LaCoSn₂ in No. 63 by r2SCAN+rVV10 => formation enthalpy -0.5 eV per atom
K₂IrSe₆ in No. 148 by r2SCAN+rVV10 => formation enthalpy -0.6 eV per atom
LaRhTe in No. 216 by r²SCAN => formation enthalpy -1.3 eV per atom
K3TlPb4O6 in R3 by r²SCAN => formation enthalpy -1.3 eV per atom
CsBr₂ in No. 139 by r2SCAN+rVV10 => formation enthalpy -1.4 eV per atom
K₅BiMoO₄ in No. 4 by r²SCAN => formation enthalpy -1.6 eV per atom
TlOH in Pnma by HSE06+D3 => formation enthalpy -0.8 eV per atom; vs lab value: TlOH (phase not stated): formation enthalpy -239 kJ/mol (298 K)
SrMg₅As₄ in No. 10 by r2SCAN+rVV10 => formation enthalpy -0.9 eV per atom
SrNi₃Ga₂ in No. 191 by r²SCAN => formation enthalpy -0.4 eV per atom
Zr2Be3Zn in P63/mmc by r²SCAN => formation enthalpy -0.2 eV per atom
CsCl in No. 194 by GGA-PBEsol => formation enthalpy -2.0 eV per atom; vs lab value: CsCl (Pm-3m): formation enthalpy -442.9 kJ/mol (compiled standard enthalpy)
Mn7Fe2Sb8 in P3m1 by r²SCAN => formation enthalpy -0.1 eV per atom
Na2SbF5 in P1 by r²SCAN => formation enthalpy -2.7 eV per atom
PaVB₂ in No. 62 by r²SCAN => formation enthalpy -0.5 eV per atom
Cu₂TcI₆ in No. 148 by r2SCAN+rVV10 => formation enthalpy -0.2 eV per atom
LiB₃N₃Br in No. 174 by rev-vdW-DF2 => formation enthalpy -1.4 eV per atom
orthorhombic FeSe₂ by PET-OMat-S (machine-learned potential) => formation enthalpy -0.4 eV per atom; vs lab value: formation enthalpy -109 kJ/mol (at 298 K)
LaAl₂Ge₂ in No. 164 by MACE-MPA-0 (machine-learned potential) => formation enthalpy -0.5 eV per atom
NbReO6 in R3 by r²SCAN => formation enthalpy -2.2 eV per atom
HfTaNb₂C₄ in No. 123 by GGA-PBEsol => formation enthalpy -0.7 eV per atom
LiBeB in No. 11 by r²SCAN => formation enthalpy -0.1 eV per atom
LiH₂PO₄ in No. 33 by r²SCAN => formation enthalpy -2.0 eV per atom; vs lab value: formation enthalpy -1586.6 kJ/mol, or -2.0555 eV/atom (298 K)
Li₂CuSiP in No. 44 by r²SCAN => formation enthalpy -0.3 eV per atom
3R-CaGe₂ by PET-OMAD-S (machine-learned potential) => formation enthalpy -0.5 eV per atom
HfZr₃N₄ in No. 187 by DFT-LDA => formation enthalpy -2.2 eV per atom
Ba₃MnO₄ in No. 4 by r2SCAN+rVV10 => formation enthalpy -2.6 eV per atom
ThTe₃ in No. 11 by optB88-vdW => formation enthalpy -1.0 eV per atom
Zr₃TiNi₁₂ in No. 187 by r²SCAN => formation enthalpy -0.4 eV per atom
Ba₂PtCu in No. 194 by GGA-PBEsol => formation enthalpy -0.4 eV per atom
Y2UO6 in P-3m1 by r2SCAN+D4 => formation enthalpy -3.8 eV per atom
RbLi₃I₄ in No. 221 by rev-vdW-DF2 => formation enthalpy -1.4 eV per atom
HgTiO3 in R3c by r2SCAN+D4 => formation enthalpy -2.1 eV per atom